Sr2CoSi2O7 (P-421m) by HSE → highest Co on-site moment magnitude within atom-centered spheres 2.52 μB [experiment: ordered moment = 2.94 μB (single crystal, for Co, 2.3 K, single-crystal neutron diffraction)]
C9H13Cl2NO2 (No. 4) by r2SCAN+rVV10 → energy offset between the first and second valence bands 0.00 eV
Sr2Rh3PdBi4 (P-4m2) by r2SCAN+rVV10 → mean atoms-in-molecules (AIM) charge on Sr 1.42 e, mean atoms-in-molecules (AIM) charge on Rh -0.78 e, mean atoms-in-molecules (AIM) charge on Pd -0.58 e, mean atoms-in-molecules (AIM) charge on Bi 0.02 e
Ta4GeSi (No. 124) by r²SCAN → interband contribution to ε_2 at 0.5 eV 61, interband contribution to ε_2 at 0.75 eV 40, interband contribution to ε_2 at 1 eV 33, interband contribution to ε_2 at 1.25 eV 24, interband contribution to ε_2 at 1.5 eV 22, interband contribution to ε_2 at 2 eV 21
ScCsSe2O8 (No. 164), on the lattice of ScTlSe2O8 by GGA-PBEsol → median ħω of optical transitions 9.351 eV
Ca3YCo8P8 (No. 123) by r²SCAN → shortest Co–P bond length 2.22 Å, shortest Ca–P bond length 2.98 Å, shortest Y–P bond length 2.98 Å
Ti4Ni3Pd2 (C2/m) by r²SCAN → distance between nearest nickel atoms 2.52 Å, shortest Ti–Ni bond length 2.52 Å, shortest Ti–Pd bond length 2.62 Å
Ra6Po5 (No. 12) by r2SCAN+rVV10 → ΔE_f -1.54 eV per atom
Ga2Se3(010) covered by CuGaS2(110) by r2SCAN+rVV10 with HSE06 band edges → ΔE_v (CuGaS2 relative to Ga2Se3) 0.383 eV, ΔE_c (CuGaS2 relative to Ga2Se3) 0.511 eV
melt-quenched amorphous 56.1HfO2-18.7La2O3-17.3Al2O3-7.9Ta2O5 (mol%) by r2SCAN+rVV10 (remark: a learned potential made the glass) → harmonic vibrational heat capacity per unit mass at 500 K 0.386 J/(g K), harmonic vibrational heat capacity per unit mass at 600 K 0.400 J/(g K)
Ca3Pt4Ge4 (No. 71) by r²SCAN → ratio of absorption cross-section to particle volume for a small sphere suspended in water at wavelengths of 400 to 700 nm 25 μm²/μm³, ratio of absorption cross-section to particle volume for a small sphere suspended in water at wavelengths of 700 to 1350 nm 9.1 μm²/μm³
Ag5BiCl12 (No. 2) by r2SCAN+rVV10 → 4d orbital population per Ag atom (occupied states) 9.6, occupied Ag 4d band center relative to the valence band maximum -3.05 eV, 6s orbital population per Bi atom (occupied states) 2.0, occupied Bi 6s band center relative to the valence band maximum -9.54 eV, 6p orbital population per Bi atom (occupied states) 1.8, 3p orbital population per Cl atom (occupied states) 5.4
Ni8P2S (No. 12) by r²SCAN → ħω_p 3.52 eV, √⟨v_F²⟩ 3.02 ×10⁵ m/s, figure of merit ρ_0λ 13.3 ×10⁻¹⁶ Ω m², lowest plasma frequency ω_p 2.95 eV, maximum plasma frequency 4.11 eV, ρλ product along the best axis 10.3 ×10⁻¹⁶ Ω m²
P63/mmc K3As(10-10) on I-42d CuGaS2(101) by r2SCAN+rVV10 with HSE06 band edges → ΔE_v (K3As relative to CuGaS2) 1.37 eV, ΔE_c (K3As relative to CuGaS2) -0.0880 eV
Rb3CeHo2S6 (No. 12) by r2SCAN+rVV10 (remark: 4f levels left out) → energy above the convex hull 6 meV atom⁻¹, density 4.61 g/cm3, net moment μ_net not counting the holmium 4f electrons 1 μB per formula unit
Ac3TaO7 (Cmcm) by r²SCAN → 6d orbital population per Ac atom (occupied states) 1.0, occupied Ac 6d band center relative to the valence band maximum -2.07 eV, 5f orbital population per Ac atom (occupied states) 0.4, occupied Ac 5f band center relative to the valence band maximum -1.43 eV, 5d orbital population per Ta atom (occupied states) 2.3, occupied Ta 5d band center relative to the valence band maximum -3.30 eV
LiF(100) on top of tetragonal HfO2(001) by r2SCAN+rVV10 → work per unit area to separate the interface into two free surfaces 0.518 J/m2, minimum interfacial distance 1.93 Å, interface dipole potential step ΔV -1.84 eV
MnO2 (I4/m) by r2SCAN+U → centroid of the Mn-projected phonon DOS 342 cm⁻¹, centroid of the O-projected phonon DOS 502 cm⁻¹
LaAuSn (No. 216) by r²SCAN → shear modulus μ 30.3 GPa, Young's modulus 80.2 GPa, Poisson's ratio 0.32, density 8.93 g/cm3, K 75.2 GPa, Ranganathan–Ostoja-Starzewski anisotropy index 0.21
bismuth telluride (No. 160), mobile electrons by r2SCAN with spin–orbit coupling (remark: The undoped crystal's own electrons and holes change the coefficient by 10 μV/K or more up to 10¹⁸ per cm³ at 300 K, up to 10¹⁹ at 600 K and up to 10²⁰ at 900 K, and the second set's often at heavier doping and lower temperature too. Those values hang on the gap, and on giving electrons and holes the same relaxation time. r2SCAN usually makes a gap too narrow. HSE06 gives these bands a gap of 0.25 eV) → Seebeck coefficient at 300 K and a carrier concentration of 1e+18 cm⁻³ -354 μV K⁻¹, Seebeck coefficient at 300 K and a carrier concentration of 1e+19 cm⁻³ -223 μV K⁻¹, Seebeck coefficient at 300 K and a carrier concentration of 1e+20 cm⁻³ -67 μV K⁻¹
monoclinic zirconia (No. 14), C_{O}-H_{i} by HSE (remark: C_O–H_i(+7) may not be converged; shallow levels aren't counted) → maximum stable defect charge q 7 e
WMo2Fe (No. 35) by r²SCAN → net magnetization 0.00 Bohr magnetons per atom
MoMnAs2 (Pmn21) by r²SCAN → shear modulus μ 81.3 GPa, Young's modulus 199 GPa, Poisson's ratio 0.22, density 7.75 g/cm3, K 119 GPa, Ranganathan–Ostoja-Starzewski anisotropy index 0.41
Sc4Ir2CuZn (No. 166) by r²SCAN → interband contribution to ε_2 at 3 eV 9.8, interband contribution to ε_2 at 5 eV 13
hexagonal HfRuP by r²SCAN → highest phonon frequency ω_max 378 cm⁻¹, average phonon frequency ⟨ω⟩ 202 cm⁻¹, Debye temp. (from avg. phonon frequency) 388 K, largest phonon band gap 19 cm⁻¹, vibrational energy at 0 K 37.6 meV atom⁻¹, mass-specific isochoric heat capacity at 298 K 0.219 J/(g K)
Pt3Au3Te8 (No. 166) by r2SCAN+rVV10 → 5d orbital population per Pt atom (occupied states) 8.7, platinum 5d band centre (filled states only, Fermi level at zero) -4.28 eV, 5d orbital population per Au atom (occupied states) 9.5, gold 5d band centre (filled states only, Fermi level at zero) -4.83 eV, 5s orbital population per Te atom (occupied states) 1.9, tellurium 5s band centre (filled states only, Fermi level at zero) -12.13 eV
Y2MnCrO6 (P21/c) by r2SCAN+U → principal EFG component V_zz at the Cr site -1.99 ×10²¹ V/m², Cr-site field-gradient asymmetry parameter 0.86, modulus of the chromium nuclear quadrupole coupling e²Qq/h 7.20 MHz, highest Cr NQR frequency 4.02 MHz
lithium dihydrogen phosphite (No. 33) by r²SCAN → mass-specific isochoric heat capacity at 298 K 1.03 J/(g K)
Ba2CaPd3Bi4 (No. 115) by r2SCAN+rVV10 → ratio of absorption cross-section to particle volume for a small sphere suspended in water at wavelengths of 400 to 700 nm 17 μm²/μm³, ratio of absorption cross-section to particle volume for a small sphere suspended in water at wavelengths of 700 to 1350 nm 12 μm²/μm³
NaInAs2O7 (No. 15) by r²SCAN → 4p orbital population per As atom (occupied states) 1.2, occupied As 4p band center relative to the valence band maximum -4.46 eV, 2p orbital population per O atom (occupied states) 4.9, occupied O 2p band center relative to the valence band maximum -2.11 eV
Cu3O4 (I41/a) by r2SCAN+DMFT at 600 K, paramagnetic → maximum DMFT instantaneous local moment √⟨m_z²⟩ 0.89 μB
SrCuIn4 (Cmcm) by r²SCAN → electronic DOS at the Fermi energy 0.29 per eV per atom